First-principles data

Crystal	Space group	Case	Theory	Remark	Enthalpy of formation [eV per atom]	measured
K3Na2Sr3Nb4Mo4O24	P4/mmm	-	r2SCAN	-	-2.6	-
BiSbSSe2	C2/m	-	r2SCAN+D3(BJ)	-	-0.4	-
CaBi2Te4	R-3m	-	HSEsol	-	-0.7	-
Sc2AlTl	Fm-3m	-	MS0	-	-0.4	-
Gd5Si3	P63/mcm	-	vdW-DF3-opt2	-	-0.7	-
Heusler ScAu2In	-	-	r2SCAN	-	-0.7	-
PbFe3(P2O7)2	P21/c	-	r2SCAN+U	-	-2.2	-
Rh2Pt2Ni3Al7	P4/mmm	-	r2SCAN+rVV10	-	-0.9	-
ordered PbGe0.25Sn0.75	P2	-	PBEsol	-	0.2	-
Heusler ScPd2Sn	Fm-3m	-	PBEsol	-	-0.9	-
ZrSn3S3Se5	P3m1	-	rSCAN	doubtful: it includes the strain energy of another functional's geometry	-0.7	-
Heusler Co2TiSi	-	on the r2SCAN structure	RPA	from ferromagnetic hcp Co and hcp Ti	-0.5	formation enthalpy -245 kJ/mol (at 298 K, by direct synthesis calorimetry)
AlAs	-	-	LDA	-	-0.5	formation enthalpy -28 kcal/mol
MnFe2PtN	P4/mmm	-	r2SCAN	-	-0.3	-
Mg2RhSb3O10(OH)2	P-1	-	PBEsol	-	-1.6	-
Sr2Mg3O5	Pmmn	-	r2SCAN	-	-2.9	-
Hg2CdMnO6	P-1	-	r2SCAN+U	-	-0.9	-
TiP2	Pnma	-	r2SCAN+rVV10	-	-0.9	-
CrOCl	Pmmn	-	PBEsol	-	-1.6	formation enthalpy -139 kcal/mol
BiAlO3	Pmc21	-	r2SCAN	-	-2.3	-
BeAg2SnO4	I-4	-	r2SCAN	-	-1.3	-
NaBaBi	P4/nmm	-	r2SCAN	-	-1.0	-
EuNiIn2	Cmcm	-	r2SCAN	-	-0.5	-
IrNi2Ge4	R-3m	-	r2SCAN+rVV10	-	-0.2	-
SrTiTeO6	P312	-	r2SCAN	-	-2.5	-
Lu2Cu2SrPbSe6	Amm2	-	r2SCAN	-	-1.5	-
V2WIr3	P4/mmm	-	r2SCAN	-	-0.5	-
KNaCd2Sb2	P-3m1	-	r2SCAN+rVV10	doubtful: it includes the strain energy of another functional's geometry	-0.4	-
Y3N2	P-3m1	-	r2SCAN	-	-1.6	-
C40 NbSi2	-	-	r2SCAN+rVV10	-	-0.6	formation enthalpy -138 kJ/mol, or -0.477 eV/atom (298 K)
C24H14N2O2S2	P21/c	-	PBEsol	doubtful: it includes the strain energy of another functional's geometry	-0.1	-
Ca2Ge3O8	C2/m	-	r2SCAN	-	-2.4	-